DFT results

- A15 Cr$_3$Ga: OFR2 local spin moment on Cr 0.00 μB
- L12-ordered CrPt$_3$: optB88-vdW local spin moment on Cr 2.77 μB, local spin moment on Pt 0.05 μB; vs observed: ordered moment 2.88 μB (for Cr, polarized neutron diffraction), ordered moment 0.27 μB (Cu3Au type, for Pt, ordered state)
- K$_3$Cr$_2$P$_3$S$_{12}$ (P2$_1$/c, #14): r2SCANh local spin moment on Cr 2.79 μB
- CrS (C2/c): rev-vdW-DF2 local spin moment on Cr 2.35 μB; vs observed: ordered moment 3.4 μB (for Cr, 77 K)